First-principles data

rhombohedral ordered CdTe0.8S0.2 in R3m / r2SCAN+rVV10 and r2SCAN / strongest Raman line: 166 cm-1 / strongest Raman line percent of area: 29 / strongest Raman line efficiency: 830 ×10⁻⁹ per cm per sr / total Raman efficiency: 2800 ×10⁻⁹ per cm per sr / mean electronic permittivity: 7.29
rhombohedral BCl2CsO3Zn2 in R32 / DFT-r2SCAN / strongest Raman line: 89 cm-1 / strongest Raman line percent of area: 69 / strongest Raman line efficiency: 76 ×10⁻⁹ per cm per sr / total Raman efficiency: 110 ×10⁻⁹ per cm per sr / mean electronic permittivity: 2.42
triclinic Au2BaSSe3Sn in P1 / r2SCAN+rVV10 and r2SCAN / strongest Raman line: 196 cm-1 / strongest Raman line percent of area: 43 / strongest Raman line efficiency: 8600 ×10⁻⁹ per cm per sr / total Raman efficiency: 20000 ×10⁻⁹ per cm per sr / mean electronic permittivity: 7.13
BaSrMgBi2 in Cmc21 / r2SCAN+rVV10 and r2SCAN / strongest Raman line: 57 cm-1 / strongest Raman line percent of area: 20 / strongest Raman line efficiency: 2200 ×10⁻⁹ per cm per sr / total Raman efficiency: 11000 ×10⁻⁹ per cm per sr / mean electronic permittivity: 10.24
Ga3AlN4 in Cm / DFT-r2SCAN / strongest Raman line: 556 cm-1 / strongest Raman line percent of area: 20 / strongest Raman line efficiency: 30 ×10⁻⁹ per cm per sr / total Raman efficiency: 150 ×10⁻⁹ per cm per sr / mean electronic permittivity: 5.07
orthorhombic CdLiO4P in Pna21 / DFT-r2SCAN / strongest Raman line: 937 cm-1 / strongest Raman line percent of area: 20 / strongest Raman line efficiency: 30 ×10⁻⁹ per cm per sr / total Raman efficiency: 150 ×10⁻⁹ per cm per sr / mean electronic permittivity: 2.89
cubic N12OP6Zn4 in I-43m / DFT-r2SCAN / strongest Raman line: 761 cm-1 / strongest Raman line percent of area: 57 / strongest Raman line efficiency: 96 ×10⁻⁹ per cm per sr / total Raman efficiency: 170 ×10⁻⁹ per cm per sr / mean electronic permittivity: 4.14
orthorhombic LaO4Ta in Cmc21 / DFT-r2SCAN / strongest Raman line: 384 cm-1 / strongest Raman line percent of area: 12 / strongest Raman line efficiency: 130 ×10⁻⁹ per cm per sr / total Raman efficiency: 1100 ×10⁻⁹ per cm per sr / mean electronic permittivity: 4.69 [observed: LaO4Ta (monoclinic P21/c): electronic permittivity 4.63 (ceramic, 300 K, infrared reflectivity fit)]
monoclinic ordered Sr0.25Ca0.75SnO3 in Pm / DFT-r2SCAN / strongest Raman line: 340 cm-1 / strongest Raman line percent of area: 32 / strongest Raman line efficiency: 54 ×10⁻⁹ per cm per sr / total Raman efficiency: 170 ×10⁻⁹ per cm per sr / mean electronic permittivity: 3.95
tetragonal AgGaGeSe4 in I-4 / r2SCAN+rVV10 and r2SCAN / strongest Raman line: 177 cm-1 / strongest Raman line percent of area: 48 / strongest Raman line efficiency: 4800 ×10⁻⁹ per cm per sr / total Raman efficiency: 10000 ×10⁻⁹ per cm per sr / mean electronic permittivity: 7.26